Task: estimate the r2SCAN+rVV10 result for RbScCl3 (space group P6_3/mmc) (remark: the magnetic order is undecided).
Answer: net spin moment 0.04 μB/atom

Q: What does VASP (HSE06 single points, Freysoldt) give for complex of four-coordinated F with neighboring Ge and Sr atoms in ZrO2 under Δμ(O) = −3 eV conditions?
A: The thermal ionization energy of the first trapped electron is 1.14 eV and the optical trap depth E_opt for the first electron is 2.70 eV.

Q: What does diffusion Monte Carlo on cohesion (with LDA's fixed nodes, against r2SCAN) give for avogadrite (KBF4) (space group Pnma)?
A: The change in cohesive energy on going from DFT to diffusion QMC is -0.08 eV atom⁻¹.

Task: estimate the r2SCAN result for LaPd2Al3 (space group P6/mmm).
Answer: mass density 6.44 g/cm³, energy relative to the most stable decomposition products -48 meV atom⁻¹, atomisation energy per atom 4.70 eV atom⁻¹ and Fermi-level density of states 0.42 per eV per atom

Q: What does PBE give for hcp yttrium?
A: The lowest q = 0 optical phonon frequency ν_opt (minus sign if imaginary) is 87.48 cm-1.

Experimentally, unstrained TiN (Fm-3m) has a volume of 9.49 Å³/atom (diffraction).
Q: What does MEAM (force field) give for rock-salt TiN (space group Fm-3m) (+1% biaxial strain in the (110) plane)?
A: The average volume per atom is 9.7 Å^3/atom.

Task: estimate the r2SCAN result for BeAs (space group I4_1/amd).
Answer: formation enthalpy -0.18 eV atom⁻¹

Q: What does PET-OMAD-S (machine-learned potential) give for Li3As (space group P63/mmc)?
A: The compression modulus is 34 GPa.